Computed values

Ac2SeSCl2 [P-4m2, #115] by r2SCAN meta-GGA → average volume per atom 30 Å3/atom
Ti2FeNi [P4/mmm, #123] by r2SCAN meta-GGA → average volume per atom 13 Å3/atom
TaP4S4Cl5 [P-1] by r2SCAN+rVV10 → average volume per atom 25 Å3/atom
Mg3Zr3N [Fd-3m, #227] by r2SCAN meta-GGA → average volume per atom 19 Å3/atom
Mo2Os2Ir5Pt [C2/m] by r2SCAN meta-GGA → average volume per atom 14 Å3/atom
IrAlSi [Pmn21] by r2SCAN meta-GGA → average volume per atom 14 Å3/atom
Sc2NbSi2 [P4/mbm, #127] by SevenNet-l3i5 (machine-learned potential) → average volume per atom 18 Å3/atom
α-anhydrous magnesium sulfate, spin polarisation off by r2SCAN meta-GGA → average volume per atom 11 Å3/atom; vs experimental value: MgSO4 (Cmcm): volume = 11.03 Å³/atom (300 K, diffraction)
RbTl2Cu2F7 [I4/mmm, #139] by r2SCAN+U → average volume per atom 16 Å3/atom
CuPt-ordered Ga2AsSb [R3m] by DFT-LDA → average volume per atom 25 Å3/atom
C3S2 [Cmce] by r2SCAN+rVV10 → average volume per atom 20 Å3/atom
Fe2IrPt9 [P4/mmm, #123] by r2SCAN meta-GGA → average volume per atom 15 Å3/atom